DFT results

PBEsol run on Br1 I1 Na2 in P4/mmm finished: orientation-averaged linear thermal expansion coefficient α_L(300 K) = 46.53 ppm/K, mean Gruneisen parameter ⟨γ⟩ (300 K) = 1.918, Cp (300 K) = 105.52 J/(mol K), S_298.15 = 190.08 J/(mol K)
PBEsol, quasi-harmonic to first order, at constant pressure run on β-Er2Si2O7 finished: molar heat capacity C_p at 300 K using the PBEsol functional = 191 J/(mol K)
LDA run on O3-NaCoO2 in R-3m finished: S_298.15 = 57.52 J/(mol K)
PBEsol run on wurtzite ZnO finished: softest optical mode frequency at q = 0 (negative if unstable) = 87.52 cm⁻¹, orientation-averaged linear thermal expansion coefficient α_L(300 K) = 3.249 ppm/K, mean Gruneisen parameter ⟨γ⟩ (300 K) = 0.506, Cp (300 K) = 40.24 J/(mol K), S_298.15 = 45.24 J/(mol K); vs lab value: linear thermal expansion coefficient 4 10⁻⁶/K (average coefficient), Grüneisen parameter 0.814 (zincite, 298 K), heat capacity 40.25 J/(mol K) (zincite, 298 K), standard entropy 43.64 J/(mol K) (zincite, 298 K)
a learned potential, quasi-harmonic to first order, at constant pressure, on a structure that the potential relaxed and DFT didn't run on Al7 Os3 Si2 Y2 in Cmcm finished: MLIP-predicted specific heat at constant pressure at 300 K = 314 J/(mol K)
PBEsol, quasi-harmonic to first order, at constant pressure, with the electrons' part, if any run on In1 Pr1 Sn2 in P4/mmm finished: molar heat capacity C_p at 300 K using the PBEsol functional = 102.0 J/(mol K)
r²SCAN, harmonic run on Cs2KIrBr6 in Fm-3m, element: Cs finished: upper-to-lower edge frequency ratio of the lowest phonon band gap (r2SCAN, 1 if no gap) = 1.33, ZPVE (r²SCAN) = 17.9 meV atom⁻¹, DFT (r2SCAN) vibrational entropy at T = 298 K = 515 J/(mol K), centroid of the Cs-projected phonon DOS calculated with r2SCAN = 39 cm⁻¹, cesium mean force constant ⟨F⟩ calculated with r2SCAN = 13 N/m
PBEsol run on 4H-ZnS in P63mc, started as P63mc finished: S_298.15 = 58.88 J/(mol K); vs lab value: ZnS (F-43m): standard entropy 57.7 J/(mol K) (298 K, more stable of two crystalline forms)
LDA run on villiaumite (NaF) finished: orientation-averaged linear thermal expansion coefficient α_L(300 K) = 26.56 ppm/K, mean Gruneisen parameter ⟨γ⟩ (300 K) = 1.538, Cp (300 K) = 46.02 J/(mol K), S_298.15 = 47.58 J/(mol K); vs lab value: linear thermal expansion coefficient 36 10⁻⁶/K (293 K), Grüneisen parameter 1.499 (rock salt, 295 K, from expansion, bulk modulus, heat capacity), heat capacity 46.8 J/(mol K) (298 K), standard entropy 51.46 J/(mol K) (298.15 K)
PET-OMAD-S (machine-learned potential) run on Bi-I finished: orientation-averaged linear thermal expansion coefficient α_L(300 K) = 10.80 ppm/K, mean Gruneisen parameter ⟨γ⟩ (300 K) = 0.911, Cp (300 K) = 24.89 J/(mol K), S_298.15 = 54.98 J/(mol K); vs lab value: linear thermal expansion coefficient 13.4 10⁻⁶/K (α-As type), Grüneisen parameter 1.14 (298 K, from measured expansion, compressibility, heat capacity), heat capacity 6.2 cal/(mol K) (rhombohedral), standard entropy 13.56 cal/(mol K) (rhombohedral)
PBEsol, harmonic, at constant volume run on Au2 Nb1 in P6/mmm, element: Au finished: PBEsol harmonic phonon heat capacity C_V at 298 K = 72.0 J/(mol K)
PET-OMAD-S (machine-learned potential) run on zircon-type LuPO4 finished: softest optical mode frequency at q = 0 (negative if unstable) = 95.70 cm⁻¹, orientation-averaged linear thermal expansion coefficient α_L(300 K) = -0.679 ppm/K, CTE perpendicular to c at 300 K = 0.201 ppm/K, linear expansion coefficient α_∥c at 300 K = -2.439 ppm/K, mean Gruneisen parameter ⟨γ⟩ (300 K) = -0.090, Cp (300 K) = 103.98 J/(mol K); vs lab value: linear thermal expansion coefficient 6.44 10⁻⁶/K (zircon, 298 to 1273 K, average over axes, high-temperature XRD), linear thermal expansion coefficient 6 10⁻⁶/K (in the basal plane, 298 to 1273 K, high-temperature powder XRD), linear thermal expansion coefficient 7.2 10⁻⁶/K (along c, 298 to 1273 K, high-temperature powder XRD), heat capacity 99.72 J/(mol K) (298.15 K, fit to adiabatic and drop calorimetry)
PBEsol run on Bi1 S2 Tl1 in R-3m, at 4 GPa finished: softest optical mode frequency at q = 0 (negative if unstable) = 54.58 cm⁻¹, orientation-averaged linear thermal expansion coefficient α_L(300 K) = 11.62 ppm/K, mean Gruneisen parameter ⟨γ⟩ (300 K) = 1.402, Cp (300 K) = 97.00 J/(mol K), S_298.15 = 168.20 J/(mol K)
r²SCAN, quasi-harmonic to first order, at constant pressure, with the electrons' part, if any run on Mn2 O6 Se1 in C2 finished: heat capacity at constant pressure at 300 K (r2SCAN) = 164.7 J/(mol K)
PBEsol run on Al1 As1 In1 Sb1 in P3m1 finished: softest optical mode frequency at q = 0 (negative if unstable) = 40.29 cm⁻¹, orientation-averaged linear thermal expansion coefficient α_L(300 K) = 4.236 ppm/K, CTE perpendicular to c at 300 K = 4.236 ppm/K, linear expansion coefficient α_∥c at 300 K = 4.237 ppm/K, mean Gruneisen parameter ⟨γ⟩ (300 K) = 0.513, Cp (300 K) = 93.20 J/(mol K)
PBEsol, quasi-harmonic to first order, at constant pressure run on Ba1 Bi3 in Pm-3m finished: molar heat capacity C_p at 300 K using the PBEsol functional = 109.2 J/(mol K)
PBEsol, harmonic run on Ca1 N2 Zr1 in R-3m finished: edge ratio ν_high/ν_low of the lowest-frequency vibrational band gap calculated with PBEsol (1 if no gap opens) = 1, PBEsol zero-point energy = 62.0 meV atom⁻¹, S_vib (298 K, PBEsol) = 74.0 J/(mol K)
r²SCAN+D4, harmonic run on B1 H6 Sc1 in Pban finished: upper-to-lower edge frequency ratio of the lowest phonon band gap (r2SCAN, 1 if no gap) = 1.34, ZPVE (r²SCAN) = 191.6 meV atom⁻¹, DFT (r2SCAN) vibrational entropy at T = 298 K = 62.4 J/(mol K), C_v (r2SCAN, harmonic, T = 298 K) = 75.2 J/(mol K)
PBEsol, harmonic run on Li3 Na1 O8 S2 in P-3 finished: edge ratio ν_high/ν_low of the lowest-frequency vibrational band gap calculated with PBEsol (1 if no gap opens) = 1.17, PBEsol zero-point energy = 85.0 meV atom⁻¹, S_vib (298 K, PBEsol) = 270 J/(mol K)
PBE run on rock-salt RbF finished: orientation-averaged linear thermal expansion coefficient α_L(300 K) = 39.08 ppm/K, mean Gruneisen parameter ⟨γ⟩ (300 K) = 1.704, Cp (300 K) = 51.24 J/(mol K), S_298.15 = 83.88 J/(mol K); vs lab value: linear thermal expansion coefficient 34 10⁻⁶/K (NaCl structure, 298 K, dilatometer), Grüneisen parameter 1.4 (298 K, thermodynamic Grüneisen parameter), heat capacity 50.5 J/(mol K) (298 K), standard entropy 77.7 J/(mol K) (298 K)
PBEsol, harmonic run on ZrGe in Fm-3m finished: edge ratio ν_high/ν_low of the lowest-frequency vibrational band gap calculated with PBEsol (1 if no gap opens) = 1, PBEsol zero-point energy = 33.7 meV atom⁻¹, S_vib (298 K, PBEsol) = 61.6 J/(mol K), PBEsol harmonic phonon heat capacity C_V at 298 K = 46.6 J/(mol K)
PBEsol run on bcc Ta finished: orientation-averaged linear thermal expansion coefficient α_L(300 K) = 6.621 ppm/K, mean Gruneisen parameter ⟨γ⟩ (300 K) = 1.770, Cp (300 K) = 25.42 J/(mol K), S_298.15 = 41.26 J/(mol K); vs lab value: linear thermal expansion coefficient 6.6 10⁻⁶/K (fibre), Grüneisen parameter 1.75 (bcc), heat capacity 25.3 J/(mol K) (273 to 373 K, mean over range), standard entropy 41.5 J/(mol K) (298.15 K, evaluated compilation)
PBEsol, harmonic run on Ag1 Cl6 Cs2 Y1 in Fm-3m finished: upper edge of the PBEsol phonon spectrum = 309 cm⁻¹, most negative imaginary-mode wavenumber calculated with the PBEsol functional (0 if none) = 0 cm⁻¹, lowest Γ-point optical phonon frequency (PBEsol, negative if imaginary) = 6 cm⁻¹, PBEsol harmonic phonon heat capacity C_V at 298 K = 241 J/(mol K), wavenumber of the octahedral tilting phonon calculated with the PBEsol functional (negative when imaginary) = 6 cm⁻¹
a learned potential, harmonic, at constant volume, on a structure that the potential relaxed and DFT didn't run on Zr2TiTc2 in I4mm finished: MLIP harmonic C_V(298 K) = 117.5 J/(mol K)
PET-OMat, quasi-harmonic to first order, at constant pressure, on a structure that the potential relaxed and DFT didn't run on C3 Tb2 W2 in C2/m finished: MLIP-predicted specific heat at constant pressure at 300 K = 141.4 J/(mol K)
a learned potential, harmonic, on a structure that the potential relaxed and DFT didn't run on Cs1 Cu1 K1 Na1 Si4 in Ama2 finished: ω_upper/ω_lower of the lowest phonon gap (MLIP, 1 if none) = 1.03, zero-point vibrational energy (ZPVE) from a machine-learning interatomic potential = 33.3 meV atom⁻¹, vibrational entropy at 298 K by a learned potential = 288.8 J/(mol K)
PBEsol, harmonic, at constant volume run on NaMgAlF6 in Imma finished: PBEsol harmonic phonon heat capacity C_V at 298 K = 181.8 J/(mol K)
PBEsol+DMFT at 600 K with a fixed double counting run on Co3 Fe1 Se8 in R-3, double counting: fixed, kelvin: 600 finished: magnetic-ion contribution to the states at the poorer edge of the DMFT gap (0 if there is no gap or a wide band sets it) = 0.0 %, electronic heat capacity coefficient by DMFT = 66 mJ/(mol K²)
PBEsol run on Re1 W1 in Pm-3m finished: orientation-averaged linear thermal expansion coefficient α_L(300 K) = 6.088 ppm/K, mean Gruneisen parameter ⟨γ⟩ (300 K) = 2.420, Cp (300 K) = 49.96 J/(mol K), S_298.15 = 77.72 J/(mol K)
PBEsol run on Se1 Te3 Zn4 in P-43m finished: orientation-averaged linear thermal expansion coefficient α_L(300 K) = 8.182 ppm/K, mean Gruneisen parameter ⟨γ⟩ (300 K) = 0.876, Cp (300 K) = 192.88 J/(mol K), S_298.15 = 319.04 J/(mol K), optical anisotropy Δn (n_e − n_o) = 0.000
PBEsol run on Li1 Na7 S4 in P-43m finished: relative permittivity ε_r (electronic contribution, averaged over directions) = 3.590, orientation-averaged linear thermal expansion coefficient α_L(300 K) = 26.90 ppm/K, Cp (300 K) = 289.6 J/(mol K), S_298.15 = 371.2 J/(mol K), static refractive index n(0) averaged over directions = 1.895, optical anisotropy Δn (n_e − n_o) = 0.000
PBEsol, quasi-harmonic to first order, at constant pressure, with the electrons' part, if any run on C7 Ge2 Nb6 Zr3 in R-3m finished: molar heat capacity C_p at 300 K using the PBEsol functional = 360 J/(mol K)